## Hf3K2OF12 (R-3m, No. 166)
r2SCAN meta-GGA results
specific heat at constant volume at 298 K: 0.438 J/g·K

## CdPd2Cu (Fm-3m)
HSE06 hybrid DFT results
Poisson's ratio (Voigt–Reuss–Hill average): 0.356

## CsCl-type iron monosilicide, pressure: 3 GPa
r2SCAN meta-GGA results
electronic density of states near the Fermi level (within about 0.2 eV): 0.322 states/eV per atom
average electron speed at the Fermi level: 1.702 10⁵ m/s
modulus of rigidity (Hill average): 138.8 GPa
Hill-averaged Young's modulus: 358.1 GPa
elastic stiffness c11: 515.7 GPa
elastic stiffness c12: 168.9 GPa
lab value: FeSi (P213) at ambient pressure: shear modulus = 116.5 GPa (ultrasonic interferometry with synchrotron X-rays), Young's modulus = 310 GPa

## SrV3O7 (Pnma)
r2SCAN+U results
average self-force constant of Sr: 112 N/m
average self-force constant of V: 577 N/m
average self-force constant of O: 246 N/m

## Ag2BaS2 (P-3m1, No. 164), H interstitial
r2SCAN with HSE06 band edges results
(+1/−1) thermodynamic transition level above the valence band edge: 1.48 eV
(+1/−1) thermodynamic transition level below the conduction band edge: 0.49 eV

## Ba2Zn2P2O (C2/m), holes
r2SCAN with spin–orbit coupling results
remark: The undoped crystal's own electrons and holes change the coefficient by 10 μV/K or more up to 10¹⁸ per cm³ at 900 K, and the second set's often at heavier doping and lower temperature too. Those values hang on the gap, and on giving electrons and holes the same relaxation time. r2SCAN usually makes a gap too narrow. HSE06 gives these bands a gap of 1.61 eV
S at carrier concentration 1e+18 cm⁻³ and T = 300 K: 518 μV/K
S at carrier concentration 1e+19 cm⁻³ and T = 300 K: 330 μV/K
S at carrier concentration 1e+20 cm⁻³ and T = 300 K: 198 μV/K
S at carrier concentration 1e+21 cm⁻³ and T = 300 K: 77 μV/K

## AuNa2Sb (Cmcm, No. 63)
r2SCAN+rVV10 results
electron effective mass along c: 0.10 m_e
electron effective mass along a: 0.64 m_e
electron effective mass along b: 0.85 m_e

## elpasolite Rb2KScF6 (Fm-3m)
r2SCAN meta-GGA results
bulk modulus K: 39 GPa